Simulation summary

In the lab, MgCO3 (R-3c) shows a thermal conductivity of 7.95 W/(m K) (polycrystal, 99% dense, 308 K, measured on a machined disk). In the lab, unstrained MgCO3 (magnesite, R-3c) shows a thermal conductivity of 5.84 W/(m K) (293 K). Within PET-OMat-S+D3(BJ) (machine-learned potential), magnesite (MgCO3) in R-3c (-3% uniaxial strain along [1-100]) is found to have a mean lattice thermal conductivity at 300 K of 17.93 W/(m K), a lattice thermal conductivity across the c axis at 300 K of 17.94 W/(m K), a lattice thermal conductivity along the c axis at 300 K of 17.91 W/(m K) and a mean lattice thermal conductivity at 300 K with a single isotope of each element of 18.29 W/(m K).